Calculated properties

[HSE] Ba3Lu4O9 [R3], +2.4% biaxial strain in the (10-10) plane: calculated minimum vertical band gap = 4.858 eV [measured: unstrained Ba3Lu4O9 (R3): band gap = 5.64 eV (powder, diffuse reflectance)]
[TASK] chalcopyrite MgSiN2 [I-42d]: calculated minimum vertical band gap = 5.129 eV [measured: MgSiN2 (Pna21): smallest direct gap = 6.35 eV (film, optical transmittance)]
[PBEsol+D3(BJ)] trigonal KLaBaF6 [P3] (remark: doubtful): calculated minimum vertical band gap = 6.670 eV
[HSE06+D3] N2O [Pnma]: calculated minimum vertical band gap = 7.727 eV, hole conductivity effective mass (directional harmonic mean) = 3.720 m0
[HSE] tetragonal Ag2CdSe4 [I41/a], at 6 GPa: calculated minimum vertical band gap = 1.241 eV
[r²SCAN] CdHgS2 [R-3m]: calculated minimum vertical band gap = 1.285 eV
[rev-vdW-DF2] monoclinic YAlCl6 [C2]: calculated minimum vertical band gap = 4.404 eV
[r2SCANh] wurtzite GaN [P63mc]: calculated minimum vertical band gap = 3.036 eV [measured: band gap = 3.39 eV (2H, direct)]
[HSE] orthorhombic In2O3 [Cmc21], (001)-plane biaxial strain: +3%: calculated minimum vertical band gap = 2.526 eV, hole conductivity effective mass (directional harmonic mean) = 2.914 m0, energy relative to the unstrained structure = 12.18 meV/atom, avg. in-plane stress (+ = tension) = 3.317 GPa [measured: unstrained In2O3 (cubic, Ia-3): band gap = 2.8 eV (direct)]
[DD-RSH-CAM+SOC] monoclinic SnPb3F4Br4 [Cm]: calculated minimum vertical band gap = 3.464 eV
[M06-SX] alpha-quartz SiO2 [P3221], at 1.5 GPa: calculated minimum vertical band gap = 8.710 eV [measured: SiO2 (P42/mnm) at ambient pressure: optical gap = 8.75 eV (single crystal, 290 K, optical absorption threshold)]
[DD-r2SCANH] orthorhombic Ga3AlPAs3 [Pmm2]: calculated minimum vertical band gap = 1.979 eV